Computed values

crystal	symmetry	system	functional	V/N [Å³ per atom]	experiment
zinc-blende cadmium sulfide	F$\bar{4}$3m	under 1 GPa	Stillinger-Weber (force field)	24.4	CdS (F-43m) at ambient pressure: volume = 24.81 Å³/atom (diffraction)
Ag$_{4}$BeF$_{4}$	F$\bar{4}$3m	-	HSE	18.8	-